Reported measurements

[measured] MgAl2O4 (spinel, Fd-3m, 56 atoms per cell): cell volume = 528.3 Å³
[measured] ThSeO (P4/nmm, 6 atoms per cell, 100 K, diffraction): cell volume = 113.3 Å³
[measured] Bi2K (C15, Fd-3m, Z = 8): cell volume = 857.6 Å³
[measured] ErInRh (P-62m, 9 atoms per cell, diffraction): cell volume = 185 Å³